Simulation summary

Within r2SCAN+rVV10, Cs2 F2 O2 Ti1 in Imm2, #44 is found to have a crystallographic density D<sub>x</sub> of 4.92 g cm⁻³ and a crystal binding energy relative to isolated atoms of 5.08 eV per atom.

GaSb grown in a hydrogen ambient (10^−4 bar, 400 °C, anion share 0.55) with Zn at a doping level of 10^19.26 cm⁻³ and given a post-growth anneal at 350 °C was studied in r2SCAN, where its log₁₀ of the valence-band hole concentration in cm⁻³ equals 19.26, its log₁₀ of the solute saturation concentration in cm⁻³ equals 20.55 and its chemical potential excess over saturation equals -0.573 eV.

Within DFT-PBE, the (11-20) surface of Sc4CdPb in P-6m2 (7.5 Å film) is found to have an electron work function of 3.12 eV.

Within DFT-r2SCAN, Cu1 F2 O2 Ta1 in Cmcm, #63 is found to have a formation enthalpy of -2.56 eV per atom.

Within SCAN, Pt in Fm-3m is found to have a volume per atom of 14.8 Å³/atom. As measured, it has a volume of 15.09 Å³/atom (diffraction).

F6 Mg1 Sn2 in P3m1, #156 was studied in DFT-r2SCAN, where its clamped-ion permittivity ε<sub>∞</sub> computed with the r2SCAN functional equals 2.90.

Within DFT-PBEsol, N1 V1 W1 in R3m, #160 is found to have a lowest ω<sub>opt</sub>(Γ) (< 0 if imaginary) of 139.7 1/cm, an e-ph resistivity at 300 K (I ∥ ab) of 26.61 μΩ cm, a phonon-limited resistivity along the c axis at 300 K of 27.58 μΩ cm, a λ<sub>e</sub>-ph of 0.550 and a mean free path l<sub>e</sub> of conduction electrons at 300 K of 3.643 nm.

A freestanding sheet of Ga1 S1 in R3m, #160 (3 layers) was studied in PET-MAD-S 1.6+D3(BJ) (machine-learned potential), where its energy of cleavage equals 0.31 J m⁻².

Within r2SCAN+rVV10, GeS2 in P42/nmc is found to have a crystallographic density D<sub>x</sub> of 3.41 g cm⁻³, an E<sub>compound</sub> − E<sub>competing</sub> phases of 26 meV atom⁻¹ and a crystal binding energy relative to isolated atoms of 3.78 eV per atom. Measurements on GeS2 (orthorhombic, Fdd2) find a density of 3.01 g/cm³. Measurements on GeS2 (phase not stated) find a cohesive energy of 3.63 eV per atom (heats of formation).

Within r2SCAN+rVV10, Al4 Br12 Rb3 Sb1 in I23, #197 is found to have a crystallographic density D<sub>x</sub> of 3.60 g cm⁻³ and a crystal binding energy relative to isolated atoms of 3.33 eV per atom.

In1 Rb1 Se2 in C2/c, #15 was studied in DFT-HSE06, where its calculated bandgap energy equals 2.61 eV.

A freestanding sheet of I1 P1 Zn2 in R3m, #160 (2 layers) was studied in PBE+D3(BJ), where its energy of cleavage equals 0.33 J m⁻².

L12 PdCu<sub>3</sub> in Pm-3m, #221 (+1.6% biaxial strain in the (001) plane) was studied in MEAM (force field), where its volume per atom equals 12.1 Å³/atom. Experimentally, unstrained PdCu3 (Pm-3m) has a volume of 12.56 Å³/atom (diffraction).

alpha-MnO<sub>2</sub> was studied in DFT-r2SCAN, where its crystallographic density D<sub>x</sub> equals 4.32 g cm⁻³, its E<sub>compound</sub> − E<sub>competing</sub> phases equals 15 meV atom⁻¹ and its crystal binding energy relative to isolated atoms equals 4.96 eV per atom. In the lab, it shows a density of 4230 kg/m³ (cryptomelane, α). In the lab, MnO2 (phase not stated) shows a cohesive energy of 1299.1 kJ/mol, or 4.4881 eV per atom (298 K).

As1 Cu3 O8 Zn1 in R-3m, #166 was studied in DFT-r2SCAN, where its volume per atom equals 10.3 Å³/atom.

BaMg2Sb2 in P-3m1 (at 3 GPa) was studied in DFT-PBEsol, where its volumetric change equals -6.379 %.

Cu2O in Pn-3m (+1% biaxial strain in the (001) plane) was studied in HSEsol, where its calculated direct band gap equals 2.022 eV. In experiments on unstrained Cu2O (Pn-3m), the band gap is 2.17 eV (0 K).

Within DFT-r2SCAN, C2 Pd1 Ti3 in P6<sub>3</sub>/mmc, #194 is found to have a crystallographic density D<sub>x</sub> of 6.24 g cm⁻³, an E<sub>compound</sub> − E<sub>competing</sub> phases of 25 meV atom⁻¹, a crystal binding energy relative to isolated atoms of 6.42 eV per atom and an electronic density of states at the Fermi level N(E<sub>F</sub>) of 0.76 per eV per atom.

Within MACE-MPA-0 (machine-learned potential), As1 B1 Ga1 Sb1 in R3m, #160 (+0.8% biaxial strain in the (0001) plane) is found to have a lowest ω<sub>opt</sub>(Γ) (< 0 if imaginary) of 71.73 1/cm.

ε-Ti<sub>2</sub>N in P4<sub>2</sub>/mnm, #136 (+0.8% uniaxial strain along [110]) was studied in DFT-r2SCAN, where its volume per atom equals 12.3 Å³/atom. In experiments on unstrained Ti2N (P42/mnm), the volume is 12.37 Å³/atom (diffraction).

Within r2SCAN+D3(BJ), Al1 Nb1 Rh1 Ru1 in P4mm, #99 is found to have a calculated bandgap energy of 0.00 eV.

Within PW91, ZnPt in P-6m2 is found to have a DOS within ~0.2 eV of E<sub>F</sub> of 0.475 states/eV per atom, an avg. Fermi velocity v<sub>F</sub> of 7.422 10⁵ m/s, a Drude ħω_p (rms average over x, y and z) of 7.784 eV, a ħω_p,ab of 7.122 eV, a Drude plasma energy ħω_p along the c axis of 8.964 eV and a ρ × λ (directional average) of 7.519 10⁻¹⁶ Ω m².

Within DFT-PBEsol, Cd2 Li1 Pt3 in P4/mmm, #123 is found to have a volume per atom of 15.3 Å³/atom.

Within PBE+D3(BJ), Ge1 Mg1 N2 in R-3m, #166 is found to have a hole conductivity effective mass (directional harmonic mean) of 0.697 mₑ.

Al1 Au1 Na1 in Pnma, #62 was studied in DFT-r2SCAN, where its calculated bandgap energy equals 0.00 eV.

Al3 N4 Sc1 in Cm, #8 was studied in PET-OMAD-S (machine-learned potential) (remark: doubtful: the cell and its end members may not have kept one structure), where its mixing enthalpy with respect to P63mc AlN and P63mc ScN equals 116.3 meV atom⁻¹.

Within DFT-PBEsol, C2 Si1 Ti1 in R3m, #160 (remark: doubtful) is found to have a conduction-band effective mass of 0.78 mₑ.

The neutral W vacancy (V<sub>W</sub>) in Se1 Te1 W1 in P6<sub>3</sub>mc, #186 (24-atom cell) was studied in r2SCAN+D3(BJ), where its mean radial shift ⟨Δr⟩ of the defect's first neighbours (negative if inward) equals 0.008 Å and its maximum atomic displacement in the host lattice equals 0.368 Å.

Within DFT-PBE, Hf1 Ir3 in Pm-3m, #221 is found to have a DOS within ~0.2 eV of E<sub>F</sub> of 0.677 states/eV per atom and an avg. Fermi velocity v<sub>F</sub> of 5.064 10⁵ m/s.

Bi1 F1 S1 in Pnma, #62 was studied in r2SCAN+rVV10, where its crystallographic density D<sub>x</sub> equals 7.71 g cm⁻³, its E<sub>compound</sub> − E<sub>competing</sub> phases equals 3 meV atom⁻¹ and its crystal binding energy relative to isolated atoms equals 3.61 eV per atom.

Within DFT-r2SCAN, LuAl(BO3)2 in R-3 is found to have a clamped-ion permittivity ε<sub>∞</sub> computed with the r2SCAN functional of 3.19.

D022 TiAl<sub>3</sub> was studied in DFT-PBEsol, where its in-plane ρ<sub>0</sub> × λ (⊥ c) equals 13.95 10⁻¹⁶ Ω m² and its product of resistivity and electron mean free path along the c direction equals 15.15 10⁻¹⁶ Ω m².